Computed values

When La4InGe2 (I-42d) is calculated with r2SCAN (remark: metallic, and in good metals electrons carry most of the heat), the bulk/shear modulus ratio is 2.80, the speed of sound (longitudinal) is 3.34 km/s, the shear-wave speed cs is 1.64 km/s, the Debye sound velocity vD is 1.84 km/s, the ΘD is 175 K and the lower limit of lattice thermal conductivity is 0.37 W m-1 K-1.
When AgGdTe2 (P-42_1m) is calculated with r2SCAN+rVV10, the bulk/shear modulus ratio is 2.03, the speed of sound (longitudinal) is 3.21 km/s, the shear-wave speed cs is 1.75 km/s, the Debye sound velocity vD is 1.95 km/s, the ΘD is 187 K and the lower limit of lattice thermal conductivity is 0.39 W m-1 K-1.
When Ca6ON2F3 (C2/m) is calculated with r2SCAN, the bulk/shear modulus ratio is 2.95, the speed of sound (longitudinal) is 5.82 km/s, the shear-wave speed cs is 2.81 km/s, the Debye sound velocity vD is 3.16 km/s, the ΘD is 376 K and the lower limit of lattice thermal conductivity is 1.0 W m-1 K-1.
We ran r2SCAN+rVV10 on SnCaSr2S4 (P2/m) and found that its bulk/shear modulus ratio is 1.68, its speed of sound (longitudinal) is 5.27 km/s, its shear-wave speed cs is 3.04 km/s, its Debye sound velocity vD is 3.37 km/s, its ΘD is 341 K and its lower limit of lattice thermal conductivity is 0.73 W m-1 K-1.
We ran r2SCAN on Al3PdMg2 (R-3m) (remark: metallic, and in good metals electrons carry most of the heat) and found that its bulk/shear modulus ratio is 1.81, its speed of sound (longitudinal) is 6.40 km/s, its shear-wave speed cs is 3.61 km/s, its Debye sound velocity vD is 4.02 km/s, its ΘD is 464 K and its lower limit of lattice thermal conductivity is 1.1 W m-1 K-1.
When ordered YAs0.25P0.75 (Cmmm) is calculated with r2SCAN (remark: metallic, and in good metals electrons carry most of the heat), the bulk/shear modulus ratio is 1.40, the speed of sound (longitudinal) is 6.06 km/s, the shear-wave speed cs is 3.66 km/s, the Debye sound velocity vD is 4.05 km/s, the ΘD is 422 K and the lower limit of lattice thermal conductivity is 0.91 W m-1 K-1.
When AlBaLiF6 (P2_1/c) is calculated with r2SCAN, the bulk/shear modulus ratio is 1.79, the speed of sound (longitudinal) is 4.25 km/s, the shear-wave speed cs is 2.40 km/s, the Debye sound velocity vD is 2.67 km/s, the ΘD is 340 K and the lower limit of lattice thermal conductivity is 0.92 W m-1 K-1.
When RhBa2SbO6 (Fm-3m) is calculated with r2SCAN, the bulk/shear modulus ratio is 1.62, the speed of sound (longitudinal) is 6.26 km/s, the shear-wave speed cs is 3.65 km/s, the Debye sound velocity vD is 4.04 km/s, the ΘD is 507 K and the lower limit of lattice thermal conductivity is 1.3 W m-1 K-1.
We ran r2SCAN on AuPd6Hf (P4/mmm) (remark: metallic, and in good metals electrons carry most of the heat) and found that its bulk/shear modulus ratio is 3.09, its speed of sound (longitudinal) is 4.42 km/s, its shear-wave speed cs is 2.10 km/s, its Debye sound velocity vD is 2.36 km/s, its ΘD is 281 K and its lower limit of lattice thermal conductivity is 0.77 W m-1 K-1.
When Pd4BaSi4 (I4/m) is calculated with r2SCAN (remark: metallic, and in good metals electrons carry most of the heat), the bulk/shear modulus ratio is 2.79, the speed of sound (longitudinal) is 5.00 km/s, the shear-wave speed cs is 2.46 km/s, the Debye sound velocity vD is 2.76 km/s, the ΘD is 312 K and the lower limit of lattice thermal conductivity is 0.80 W m-1 K-1.
When AlW2Ge3 (P4mm) is calculated with r2SCAN (remark: metallic, and in good metals electrons carry most of the heat), the bulk/shear modulus ratio is 1.34, the speed of sound (longitudinal) is 5.79 km/s, the shear-wave speed cs is 3.54 km/s, the Debye sound velocity vD is 3.91 km/s, the ΘD is 472 K and the lower limit of lattice thermal conductivity is 1.2 W m-1 K-1.
When La2RuRh3 (P63/mmc) is calculated with r2SCAN (remark: metallic, and in good metals electrons carry most of the heat), the bulk/shear modulus ratio is 3.44, the speed of sound (longitudinal) is 4.45 km/s, the shear-wave speed cs is 2.04 km/s, the Debye sound velocity vD is 2.30 km/s, the ΘD is 257 K and the lower limit of lattice thermal conductivity is 0.67 W m-1 K-1.
When MgSr2H6 (P-3m1) is calculated with r2SCAN, the bulk/shear modulus ratio is 1.19, the speed of sound (longitudinal) is 5.62 km/s, the shear-wave speed cs is 3.54 km/s, the Debye sound velocity vD is 3.90 km/s, the ΘD is 506 K and the lower limit of lattice thermal conductivity is 1.3 W m-1 K-1.
We ran r2SCAN on Sn2AuAgLa2 (P3m1) (remark: metallic, and in good metals electrons carry most of the heat) and found that its bulk/shear modulus ratio is 1.92, its speed of sound (longitudinal) is 3.73 km/s, its shear-wave speed cs is 2.07 km/s, its Debye sound velocity vD is 2.31 km/s, its ΘD is 230 K and its lower limit of lattice thermal conductivity is 0.49 W m-1 K-1.
We ran r2SCAN+rVV10 on CdDy2Te4 (Fd-3m) and found that its bulk/shear modulus ratio is 3.30, its speed of sound (longitudinal) is 3.21 km/s, its shear-wave speed cs is 1.49 km/s, its Debye sound velocity vD is 1.68 km/s, its ΘD is 153 K and its lower limit of lattice thermal conductivity is 0.32 W m-1 K-1.
We ran r2SCAN on In2Ba3O5F2 (I4/mmm) and found that its bulk/shear modulus ratio is 2.50, its speed of sound (longitudinal) is 4.88 km/s, its shear-wave speed cs is 2.49 km/s, its Debye sound velocity vD is 2.79 km/s, its ΘD is 325 K and its lower limit of lattice thermal conductivity is 0.84 W m-1 K-1.
We ran r2SCAN on Ca2PtGaO6 (P21/c) (remark: metallic, and in good metals electrons carry most of the heat) and found that its bulk/shear modulus ratio is 2.38, its speed of sound (longitudinal) is 6.56 km/s, its shear-wave speed cs is 3.40 km/s, its Debye sound velocity vD is 3.81 km/s, its ΘD is 506 K and its lower limit of lattice thermal conductivity is 1.5 W m-1 K-1.
When CsCl-type IrLu is calculated with r2SCAN (remark: metallic, and in good metals electrons carry most of the heat), the bulk/shear modulus ratio is 3.11, the speed of sound (longitudinal) is 3.73 km/s, the shear-wave speed cs is 1.77 km/s, the Debye sound velocity vD is 1.99 km/s, the ΘD is 224 K and the lower limit of lattice thermal conductivity is 0.58 W m-1 K-1. Experimentally, IrLu (Pm-3m) has a Debye temperature of 254.7 K (cubic, CsCl type, calorimetric, relaxation calorimetry).
When Al3CoO6 (R3) is calculated with r2SCAN+U, the bulk/shear modulus ratio is 1.58, the speed of sound (longitudinal) is 10.2 km/s, the shear-wave speed cs is 5.98 km/s, the Debye sound velocity vD is 6.63 km/s, the ΘD is 967 K and the lower limit of lattice thermal conductivity is 3.0 W m-1 K-1.
We ran r2SCAN on Ga2MgSr2 (C2/m) (remark: metallic, and in good metals electrons carry most of the heat) and found that its bulk/shear modulus ratio is 1.96, its speed of sound (longitudinal) is 3.73 km/s, its shear-wave speed cs is 2.05 km/s, its Debye sound velocity vD is 2.29 km/s, its ΘD is 223 K and its lower limit of lattice thermal conductivity is 0.46 W m-1 K-1.
We ran r2SCAN+rVV10 on SnLa4Sb2 (I-42d) (remark: metallic, and in good metals electrons carry most of the heat) and found that its bulk/shear modulus ratio is 2.01, its speed of sound (longitudinal) is 3.76 km/s, its shear-wave speed cs is 2.05 km/s, its Debye sound velocity vD is 2.29 km/s, its ΘD is 213 K and its lower limit of lattice thermal conductivity is 0.43 W m-1 K-1.
We ran r2SCAN+U on CaNi2TeO6 (R3) and found that its bulk/shear modulus ratio is 2.18, its speed of sound (longitudinal) is 6.70 km/s, its shear-wave speed cs is 3.58 km/s, its Debye sound velocity vD is 3.99 km/s, its ΘD is 527 K and its lower limit of lattice thermal conductivity is 1.5 W m-1 K-1.
When Zn2PdBa (Cmcm) is calculated with r2SCAN (remark: metallic, and in good metals electrons carry most of the heat), the bulk/shear modulus ratio is 2.36, the speed of sound (longitudinal) is 3.37 km/s, the shear-wave speed cs is 1.75 km/s, the Debye sound velocity vD is 1.96 km/s, the ΘD is 204 K and the lower limit of lattice thermal conductivity is 0.47 W m-1 K-1.
We ran r2SCAN on SnAuPr (P6_3mc) (remark: metallic, and in good metals electrons carry most of the heat) and found that its bulk/shear modulus ratio is 1.91, its speed of sound (longitudinal) is 3.70 km/s, its shear-wave speed cs is 2.05 km/s, its Debye sound velocity vD is 2.29 km/s, its ΘD is 231 K and its lower limit of lattice thermal conductivity is 0.50 W m-1 K-1.